1. AgMgRbTe2, slab model of the (100) surface, about 9 Å thick: HSE06 computed electronic band gap 2.20 eV
2. ZnBa2Te2F2 (space group P-4m2), +2.25% shear strain between [001] and [100]: SevenNet-0 (machine-learned potential) strain energy per atom 0.867 meV atom⁻¹, shear stress component 0.450 GPa
3. ZrCuSrS3 (space group Cmcm): r²SCAN mass density 4.64 g/cm^3
4. L21 CrCo2Si: r²SCAN shear modulus G 114 GPa, tensile modulus 296 GPa, Poisson's ratio 0.30, mass density 7.53 g/cm^3, B 245 GPa, A^U 1.5
5. IrRh4La2As3 (space group P-4m2): PBEsol D(E) averaged from about 0.2 eV below to about 0.2 eV above EF 0.888 states/eV per atom
6. rock salt europium monoxide: vdW-DF-cx B0 110 GPa; vs observed: bulk modulus 92 GPa (single crystal, 78 K, adiabatic)
7. UNiSrS4 (space group P2_1/m): r²SCAN E_form -1.56 eV/atom
8. Ti3RhSe6 (space group R-3): r²SCAN (remark: metallic, and in good metals electrons carry most of the heat) K/μ 1.51, longitudinal sound velocity 4.78 km/s, S-wave velocity VS 2.83 km/s, average sound speed v_avg 3.14 km/s, Debye characteristic temperature 345 K, theoretical minimum κL 0.79 W/m-K
9. NbIr(100) on a PtO2(100) substrate: r2SCAN+rVV10 (remark: this method failed a lab check: work of separation) separation work 5.43 J m⁻²
10. In4AsSb3(010) surface (space group C2/m), 8.3 Å film: HSE06 computed electronic band gap 0.00 eV
11. Sn3S4 (space group R-3m), negative charge carriers (e⁻): HSE06+SOC peak τ-scaled power factor σS²/τ at 300 K 0.92 ×10¹⁰ W/(m K² s), peak τ-scaled power factor σS²/τ at 600 K 0.95 ×10¹⁰ W/(m K² s), peak τ-scaled power factor σS²/τ at 900 K 0.26 ×10¹⁰ W/(m K² s)
12. rhombohedral gallium fluoride, Ce_Ga defect, in the growth that favours it most: r2SCAN with HSE06 band edges defect formation enthalpy with the Fermi energy at midgap 0.70 eV
13. Mg2Ni3W (space group P4/mmm): PBEsol lowest q = 0 optical phonon frequency ν_opt (minus sign if imaginary) 93.81 cm^-1
14. MgO(100)/KMnF3(100) interface: r2SCAN+rVV10 with HSE06 band edges valence band step from KMnF3 to MgO -0.433 eV, conduction band step from KMnF3 to MgO 1.18 eV
15. Zr3Te(100) on a MgO(100) substrate: r2SCAN+rVV10 d_min (film–substrate) 2.22 Å
16. ZrSc4MgN6 (space group C2/m): HSE06 computed electronic band gap 1.22 eV
17. Mo2WS2Se2Te2 (space group P3m1): optB88-vdW computed electronic band gap 0.00 eV
18. glassy In2O3-GeO2-SnO2-SiO2 (27.4 mol% In2O3, 24.2 mol% SnO2 and 20.4 mol% SiO2, balance GeO2): r2SCAN+rVV10 (remark: a learned potential made the glass) Born effective charge averaged over Ge atoms 3.44 e, Born effective charge averaged over In atoms 3.31 e, Born effective charge averaged over O atoms -1.95 e, Born effective charge averaged over Si atoms 3.30 e, Born effective charge averaged over Sn atoms 3.96 e
19. ZrInCuS3 (space group P2_1/m): r²SCAN energy above the hull (EAH) 49 meV atom⁻¹, atomization energy per atom 4.56 eV/atom, mass density 4.59 g/cm^3
20. Sn2Al2GaRhSc3, slab model of the (010) surface, about 12 Å thick ({10-10} on the underlying hexagonal axes), with Mg for the outermost Sc: PBEsol+DMFT largest lasting magnetic moment of any d shell in the paramagnetic regime 0.040 μB, largest instantaneous d-shell magnetic moment 1.129 μB, quasiparticle mass renormalisation 1.014
21. Nb3ZnIn2 (space group P4/mmm): r²SCAN average volume per atom 18.2 Å3/atom
22. Sn2Ge2SeTe3 (space group P-1): HSE06 average volume per atom 28.2 Å3/atom
23. SnSr2Se5 (space group P2_12_12): B3LYP cell parameter a 12.301 Å, lattice parameter b 17.192 Å, c lattice constant 8.934 Å; vs observed: a = 12.057, b = 16.583, c = 8.639 Å (293 K, diffraction, on the paper's own axes)
24. WCoLaNaO6 (space group P2_1): r2SCAN+U and HSE06 maximum longitudinal piezoelectric stress coefficient 0.74 C m⁻², longitudinal d_max 3.8 pC/N, max. piezo charge constant d (shear mode) 5.5 pC/N, magnitude of the hydrostatic piezoelectric strain constant 3.7 pC/N, maximum longitudinal piezoelectric voltage coefficient g33* 21.1 mV m/N, largest electromechanical coupling k_t² 1.3 %
25. ScLiK2I2Br4 (space group I4/m), -0.75% biaxial strain in the (110) plane: PBEsol computed minimum vertical band gap 2.826 eV
26. RuB4 (space group Pmmn): r²SCAN average Ru Bader charge 0.09 e, average B Bader charge -0.02 e
27. rhombohedral bismuth triiodide (space group R-3), Cu_i defect: r2SCAN+rVV10 with HSE06 band edges (remark: further charges may be stable) no. of unpaired electrons for defect charge +2 1, no. of unpaired electrons for defect charge +1 0.00, no. of unpaired electrons for defect charge -1 0.00
28. Rb2Se5 (space group C2/m), on the lattice of K2Se5: PBEsol computed electronic band gap 0.51 eV
29. NiPb2F6 (space group P-3), on the lattice of Sn2NiF6: HSE06 computed electronic band gap 5.44 eV
30. YLa3O (space group Pm-3m): SevenNet-l3i5 (machine-learned potential) B0 54 GPa
31. Al(111) on a WSi2(101) substrate, fit 3: r2SCAN+rVV10 separation work 2.25 J m⁻², d_min (film–substrate) 2.43 Å, contact potential difference V_CPD -1.13 eV
32. GaCdSbSe (space group R3m): r2SCAN+rVV10 rate of change of the band gap with pressure 78.3 meV/GPa, computed ∂Eg/∂(ln V) -4.26 eV, computed change in the smallest direct energy gap per unit volumetric strain -4.26 eV, B 54.4 GPa